HfTiGe (I4/mmm) by SevenNet-l3i5 (machine-learned potential) → volume 17.9 A^3/atom
Sc4TlAl (P-6m2) by r2SCAN → volume 22.2 A^3/atom
nickel palladium selenide (NiPdSe4) (#10) by r2SCAN+rVV10 → volume 19.0 A^3/atom
strontium nickel germanide (Sr2NiGe) (#160) by LDA → volume 29.3 A^3/atom
Mn2Pt3Cu (P4/mmm) by PBEsol → volume 13.6 A^3/atom
lithium gallium bromide (LiGaBr3) (#11) by r2SCAN+rVV10 → volume 26.4 A^3/atom
strontium orthogermanate (#11) by r2SCAN → volume 15.8 A^3/atom
hafnium boride (Hf3B4) (#71), at a pressure of 5 GPa by HSE06 → volume 11.4 A^3/atom
In2Al2BP5 (Cm), -2.4% biaxial strain in the (010) plane by HSE06 → volume 19.6 A^3/atom
CsC2N5 (C2/c) by r2SCAN → volume 17.3 A^3/atom
ordered Mg0.25Hg0.25Zn0.5S (#121) by r2SCAN → volume 21.8 A^3/atom
C4SbTi6 (#63) by r2SCAN → volume 12.5 A^3/atom
ordered PbS0.75Se0.25 (#47) by r2SCAN+SOC → volume 27.2 A^3/atom
silver copper zirconium sulfide (AgCuZrS3) (#62) by r2SCAN → volume 20.2 A^3/atom
AlClSe (#156) by r2SCAN+D3(BJ) → volume 25.8 A^3/atom
Sr2AgBi (Fm-3m) by PET-OMat-S (machine-learned potential) → volume 33.2 A^3/atom
Hf2Ti2S5Se3 (Pm) by r2SCAN+D3(BJ) → volume 21.7 A^3/atom
τ-B6Co23 by r2SCAN → volume 9.6 A^3/atom; vs experimental value: volume = 9.87 Å³/atom (diffraction)
FeSnPb (Ima2), spins alternating (001) planes by HSE06 → volume 21.9 A^3/atom
C2SiTi (#115), uniaxial [001] strain of -2% by PBEsol → volume 11.5 A^3/atom
(Lu0.35Sc0.65)2Si2O7 (#12), random alloy by r2SCAN → volume 11.8 A^3/atom
cesium lithium ruthenium hydride (Cs2LiRuH6) (#164) by r2SCAN → volume 17.2 A^3/atom
LiLuNiSi (F-43m) by PBEsol → volume 13.9 A^3/atom
ordered Bi3In0.125Ga0.875O6 (#8) by r2SCANh → volume 15.6 A^3/atom